Calculated properties

(NO2)ClO4 (space group C2/c, #15) by r2SCAN+rVV10 → Cl NQCC (absolute value) 1.56 MHz, highest-frequency Cl NQR line 0.807 MHz
ZrPdCuAl (space group P-3m1, #164) by r2SCAN meta-GGA → V_zz(Zr) -5.25 ×10²¹ V/m², asymmetry parameter of the electric field gradient at Zr 0.00, Zr NQCC (absolute value) 22.4 MHz, highest-frequency Zr NQR line 6.71 MHz, V_zz(Pd) -2.67 ×10²¹ V/m², asymmetry parameter of the electric field gradient at Pd 0.00
TaNb2Ir (space group P42/mmc, #131) by r2SCAN meta-GGA → avg. Bader vol. (Ta) 15.3 Å³, avg. Bader vol. (Nb) 14.6 Å³, avg. Bader vol. (Ir) 23.6 Å³
KTlCl4 (0 0 1) surface (space group I41/a, #88), film 7.5 angstroms in thickness by HSE12s → calculated E_gap 4.33 eV
C2/c Nb2O5(100) on R3m MoS2(0001) by r2SCAN+rVV10 → W_sep 0.38 J m⁻², minimum distance across the interface d_min 3.00 Å, potential step due to the interface dipole 0.19 eV
Mn3Ni4Al (space group I4/mmm, #139) by r2SCAN meta-GGA → ε_2 at 3 eV excluding the intraband (Drude) term 11, ε_2 at 5 eV excluding the intraband (Drude) term 7.5
MoN (space group P63/mmc), at 1.5 GPa by DFT (PBEsol) → V/N 9.8 Å^3/atom [experiment: MoN (P63mc) at ambient pressure: volume = 10.01 Å³/atom (diffraction)]
P21 HfZrO4(001) [ferroelectric hafnia (100)] on R-3m CdCN2(01-12), fit 2 by r2SCAN+rVV10 → W_sep 0.934 J m⁻², minimum distance across the interface d_min 2.23 Å, potential step due to the interface dipole 0.739 eV